Q: What does DFT-r2SCAN give for intermetallic NbCoRhPt in Pmmm, no. 47?
A: The convex hull distance ΔE_hull is 12 meV/atom, the cohesive energy of the solid is 6.06 eV/atom, the electronic DOS g(EF) is 0.31 per eV per atom, the γ_band is 2.88 mJ/(mol K²), the density is 13.14 g/cm3 and the formation energy with SOC is -0.490 eV/atom.

Q: What does DFT-r2SCAN give for intermetallic AgZn6Ga in R-3, no. 148?
A: The convex hull distance ΔE_hull is 55 meV/atom, the cohesive energy of the solid is 1.79 eV/atom, the electronic DOS g(EF) is 0.25 per eV per atom, the γ_band is 4.72 mJ/(mol K²) and the density is 7.80 g/cm3.

Q: What does DFT-r2SCAN give for L12 NiPd3?
A: The convex hull distance ΔE_hull is 51 meV/atom, the cohesive energy of the solid is 4.21 eV/atom, the electronic DOS g(EF) is 1.29 per eV per atom, the γ_band is 12.12 mJ/(mol K²) and the density is 11.2 g/cm3.

Q: What does DFT-r2SCAN give for intermetallic Ni3In in Pmmn, no. 59?
A: The convex hull distance ΔE_hull is 70 meV/atom, the cohesive energy of the solid is 4.13 eV/atom, the electronic DOS g(EF) is 0.87 per eV per atom, the γ_band is 8.24 mJ/(mol K²) and the density is 9.54 g/cm3.
Experiment gives Ni3In (P63/mmc) a Sommerfeld coefficient of 51.6 mJ/(mol K²) (with the phonons' share taken from Ni₃Sn, at a low temperature, from the heat capacity, on a sintered polycrystal).

Q: What does DFT-r2SCAN give for the yttrium nickel germanide Y4Ni3Ge12 in Pmm2, no. 25?
A: The convex hull distance ΔE_hull is 13 meV/atom, the cohesive energy of the solid is 4.63 eV/atom, the electronic DOS g(EF) is 0.26 per eV per atom, the γ_band is 11.6 mJ/(mol K²) and the density is 6.64 g/cm3.

Task: estimate the DFT-r2SCAN result for the zirconium ruthenium arsenide Zr4Ru7As6 in Im-3m, no. 229.
Answer: convex hull distance ΔE_hull 0.0 meV/atom, cohesive energy of the solid 5.72 eV/atom, electronic DOS g(EF) 0.48 per eV per atom, γ_band 19.2 mJ/(mol K²) and density 9.39 g/cm3

Task: estimate the DFT-r2SCAN result for Mn3Fe in Cmcm.
Answer: convex hull distance ΔE_hull 84 meV/atom, cohesive energy of the solid 3.50 eV/atom, electronic DOS g(EF) 0.63 per eV per atom, γ_band 5.88 mJ/(mol K²) and density 6.99 g/cm3

Task: estimate the DFT-r2SCAN result for intermetallic Ta3CoRu2 in Cmmm, no. 65.
Answer: convex hull distance ΔE_hull 59 meV/atom, cohesive energy of the solid 7.16 eV/atom, electronic DOS g(EF) 0.73 per eV per atom, γ_band 10.26 mJ/(mol K²), density 14.54 g/cm3 and formation energy with SOC -0.307 eV/atom

Q: What does DFT-r2SCAN give for MgMnAl9 in P63/mmc?
A: The convex hull distance ΔE_hull is 149 meV/atom, the cohesive energy of the solid is 3.33 eV/atom, the electronic DOS g(EF) is 0.48 per eV per atom, the γ_band is 12.3 mJ/(mol K²) and the density is 2.77 g/cm3.

Task: estimate the DFT-r2SCAN result for the hafnium titanium copper nitride HfTi2CuN in P4/mmm, no. 123.
Answer: convex hull distance ΔE_hull 92 meV/atom, cohesive energy of the solid 5.74 eV/atom, electronic DOS g(EF) 0.55 per eV per atom, γ_band 6.40 mJ/(mol K²), density 8.10 g/cm3 and formation energy with SOC -0.854 eV/atom

Task: estimate the DFT-r2SCAN result for V2NiSi2 in C2/m.
Answer: convex hull distance ΔE_hull 86 meV/atom, cohesive energy of the solid 5.17 eV/atom, electronic DOS g(EF) 0.28 per eV per atom, γ_band 3.35 mJ/(mol K²) and density 5.64 g/cm3

Task: estimate the r2SCAN+U result for Sr3Fe2ScO9 in P-3m1.
Answer: convex hull distance ΔE_hull 25 meV/atom, electronic DOS g(EF) 0.16 per eV per atom, γ_band 5.7 mJ/(mol K²) and density 5.26 g/cm3

Task: estimate the DFT-r2SCAN result for intermetallic SrAg4Ga in Cmmm, no. 65.
Answer: convex hull distance ΔE_hull 17 meV/atom, cohesive energy of the solid 2.91 eV/atom, electronic DOS g(EF) 0.34 per eV per atom, γ_band 4.86 mJ/(mol K²) and density 7.75 g/cm3

Q: What does DFT-r2SCAN give for the yttrium rhodium germanide Y4Rh3Ge in Pmm2, no. 25?
A: The convex hull distance ΔE_hull is 60 meV/atom, the cohesive energy of the solid is 5.45 eV/atom, the electronic DOS g(EF) is 0.48 per eV per atom, the γ_band is 9.04 mJ/(mol K²) and the density is 7.06 g/cm3.

Q: What does DFT-r2SCAN give for BaGa2Si2 in Pnma?
A: The convex hull distance ΔE_hull is 7 meV/atom, the cohesive energy of the solid is 3.79 eV/atom, the electronic DOS g(EF) is 0.11 per eV per atom, the γ_band is 1.35 mJ/(mol K²) and the density is 4.84 g/cm3.

Q: What does DFT-r2SCAN give for La2MgSi3 in Fmmm?
A: The convex hull distance ΔE_hull is 69 meV/atom, the cohesive energy of the solid is 4.55 eV/atom, the electronic DOS g(EF) is 0.29 per eV per atom, the γ_band is 4.14 mJ/(mol K²) and the density is 4.59 g/cm3.

Q: What does DFT-r2SCAN give for Sr2Au4Al3Ge in P-4m2?
A: The convex hull distance ΔE_hull is 55 meV/atom, the cohesive energy of the solid is 3.83 eV/atom, the electronic DOS g(EF) is 0.36 per eV per atom, the γ_band is 8.5 mJ/(mol K²), the density is 8.72 g/cm3 and the formation energy with SOC is -0.665 eV/atom.

Q: What does DFT-r2SCAN give for intermetallic ScZnGa6 in Cmmm, no. 65?
A: The convex hull distance ΔE_hull is 121 meV/atom, the cohesive energy of the solid is 2.96 eV/atom, the electronic DOS g(EF) is 0.33 per eV per atom, the γ_band is 6.24 mJ/(mol K²) and the density is 6.28 g/cm3.

Q: What does DFT-r2SCAN give for intermetallic U3NpOs2 in Cm, no. 8?
A: The convex hull distance ΔE_hull is 42 meV/atom, the cohesive energy of the solid is 6.32 eV/atom, the electronic DOS g(EF) is 1.14 per eV per atom, the γ_band is 16.20 mJ/(mol K²), the density is 20.05 g/cm3 and the formation energy with SOC is -0.167 eV/atom.

Q: What does r2SCAN+rVV10 give for the barium bismuth selenide Ba8Bi5Se in I-4, no. 82?
A: The convex hull distance ΔE_hull is 9 meV/atom, the cohesive energy of the solid is 3.72 eV/atom, the electronic DOS g(EF) is 0.64 per eV per atom, the γ_band is 21.0 mJ/(mol K²), the density is 6.40 g/cm3 and the formation energy with SOC is -1.356 eV/atom.

Q: What does DFT-r2SCAN give for intermetallic LaMgCuGa in F-43m, no. 216?
A: The convex hull distance ΔE_hull is 106 meV/atom, the cohesive energy of the solid is 3.43 eV/atom, the electronic DOS g(EF) is 0.41 per eV per atom, the γ_band is 3.92 mJ/(mol K²) and the density is 5.76 g/cm3.

Task: estimate the r2SCAN+rVV10 result for Y4GaGeTe2 in P2/m.
Answer: convex hull distance ΔE_hull 84 meV/atom, cohesive energy of the solid 4.94 eV/atom, electronic DOS g(EF) 0.51 per eV per atom, γ_band 9.68 mJ/(mol K²), density 5.71 g/cm3 and formation energy with SOC -1.251 eV/atom

Q: What does r2SCAN+U give for the uranium plutonium fluoride UPu2F8 in C2/m, no. 12?
A: The convex hull distance ΔE_hull is 127 meV/atom, the electronic DOS g(EF) is 0.90 per eV per atom, the γ_band is 23.3 mJ/(mol K²), the density is 7.28 g/cm3 and the electronic density of states N(EF) with SO coupling is 0.92 per eV per atom.

Q: What does DFT-r2SCAN give for intermetallic VPd6Au3 in P21/m, no. 11?
A: The convex hull distance ΔE_hull is 13 meV/atom, the cohesive energy of the solid is 4.13 eV/atom, the electronic DOS g(EF) is 0.64 per eV per atom, the γ_band is 15.1 mJ/(mol K²), the density is 13.67 g/cm3 and the formation energy with SOC is -0.177 eV/atom.